Q: What does SevenNet-0 (machine-learned potential) give for Ca$_{4}$LaLuGe$_{2}$N$_{2}$ (P4/mmm, tetragonal) (2/2 SL)?
A: The volume is 22.1 Å³ per atom.

Q: What does DFT-r2SCAN give for tin(IV) pyrophosphate (P$\bar{1}$, triclinic) (T = 300 K)?
A: The frequency below which heat is carried (50%) is 65 cm-1 and the frequency below which heat is carried (90%) is 226 cm-1.

As measured, GeSe (Pnma) has a thermal conductivity of 1.57 W/(m K) (polycrystal, 94% dense, 300 K, laser flash).
Task: estimate the Boltzmann equation in r2SCAN+D4 result for germanium selenide (Cmcm, orthorhombic) (remark: without scattering by electrons).
Answer: mean lattice thermal conductivity in r2SCAN with dispersion forces at 300 K 5.5 W/(m K), lattice thermal conductivity in its worst direction at 300 K by the Boltzmann equation in r2SCAN 0.77 W/(m K) and ratio of the best direction's lattice thermal conductivity to the worst's at 300 K by the Boltzmann equation in r2SCAN 11.73

Q: What does DFT-r2SCAN give for V13Al3 (Amm2)?
A: The magnetisation is 0.058 T and the spin polarisation at Fermi level is -9 %.

Q: What does DFT-PBEsol give for La2AgIn3 (P3m1)?
A: The lowest optical phonon at the zone centre (negative if imaginary) is 75.91 cm⁻¹.

Task: estimate the r2SCAN+U result for the (010) face of nickel orthoborate kotoite (O-terminated, with half a plane of B, 2 O and 3 Ni beneath, from the bulk band edges).
Answer: surface electron affinity 4.57 eV

Task: estimate the r2SCAN+rVV10 result for Ba$_{3}$TeSe$_{2}$ (P$\bar{3}$m1, trigonal).
Answer: bulk modulus 38 GPa

Q: What does r2SCAN+U give for BaVMo$_{2}$O$_{8}$ (P$\bar{3}$m1, trigonal)?
A: The bulk modulus is 62 GPa.

Q: What does r2SCAN+rVV10 give for amorphous SnAsSbTe (atomic ratio Sn:As:Sb:Te = 15:22:27:36) (remark: a learned potential made the glass; this method failed its lab check; its conductivities tend to be low)?
A: The Allen-Feldman thermal conductivity at 300 K is 0.167 W/(m K) and the thermal diffusivity at 300 K is 0.132 mm²/s.

Task: estimate the DFT-r2SCAN result for Ca$_{4}$CuAl$_{3}$ (Pmm2, orthorhombic) (remark: metallic, and in good metals electrons carry most of the heat).
Answer: bulk over shear modulus 1.69, longitudinal sound speed 5.14 km/s, transverse sound speed 2.96 km/s, mean sound speed 3.28 km/s, Debye temperature 325 K and minimum lattice thermal conductivity 0.68 W/(m K)

Task: estimate the DFT-r2SCAN result for Si$_{7}$C (Pm, monoclinic) (pressurized to 7.5 GPa).
Answer: volume 16.3 Å³ per atom

Task: estimate the DFT-r2SCAN result for Rb$_{2}$LiBaBr$_{5}$ (Cmc2$_{1}$, orthorhombic).
Answer: r2SCAN gap without the coupling 4.76 eV